Computed values

At the HSE06 level, GaAlSTeSe in P1 (-1.5% biaxial strain in the (100) plane, other dimensions held) shows a calculated E_g (direct) of 2.873 eV and a median of the optical transition energies of 6.087 eV.
According to HSE06+D3, chlorogermane in Cmc21, No. 36 (at a pressure of 4.5 GPa) has a calculated E_g (direct) of 6.030 eV.
According to RS-DDH, Cs2SrS2O8 in R-3m, No. 166 has a calculated E_g (direct) of 9.538 eV.
At the DD-RSH-CAM level, tribromofluoromethane in Pnma, No. 62 (at a pressure of 3 GPa) shows a calculated E_g (direct) of 6.062 eV.
At the HISS level, HgPb3S3Se in R3m, No. 160 shows a calculated E_g (direct) of 1.187 eV and a hole effective mass m_h* harmonically averaged over directions of 0.431 m_0.
According to GW (G0W0 from r²SCAN), GeTiO4 in Cc (-2% biaxial strain in the (100) plane) (remark: doubtful: the step to a band edge, which was taken from another method's bands, may not hold here) has a calculated E_g (direct) of 7.076 eV.
According to HSE06+D3(BJ), 1T-hafnium diselenide has a calculated E_g (direct) of 2.242 eV. In the lab, it shows a smallest direct gap of 2.02 eV (1T, reflectivity).
At the r²SCAN50 level, SbSe2 in C2/m, No. 12 shows a calculated E_g (direct) of 3.345 eV.
According to vdW-DF-cx, calcium lanthanum tantalum oxide (Ca2LaTaO6) in R-3, No. 148 (+1.6% equibiaxial strain in (0001)) has a calculated E_g (direct) of 3.768 eV.
At the HSE06 level, Cd3Zn3S2Se4 in P3m1, No. 156 shows a calculated E_g (direct) of 1.752 eV.
According to HSE06, B2NP in P-4m2 (at 4 GPa) has a calculated E_g (direct) of 1.273 eV.
According to HSE06, trigonal GST-147 (+2.4% axial strain along [1-100] at fixed cross-section) has a calculated E_g (direct) of 0.501 eV.
At the RS-DDH level, TiPt2S3Se3 in Cm shows a calculated E_g (direct) of 0.995 eV.
According to HISS, the (010) Ag4SiSe4 surface in Cm, No. 8 (t_film = 8.8 Å) has a calculated E_g (direct) of 1.361 eV.
According to PBEsol0+SOC, beryllium zinc selenide (BeZn4Se5) in I-4m2, No. 119 has a calculated E_g (direct) of 3.159 eV.
At the HSE03 level, SrBi2O4 in C2/m (at 3 GPa) shows a calculated E_g (direct) of 3.450 eV.
According to DD-r²SCANH, ordered Ga0.5Al0.5Se in P-6m2, No. 187 (-2% equibiaxial strain in (0001)) has a calculated E_g (direct) of 3.261 eV and a median of the optical transition energies of 6.459 eV.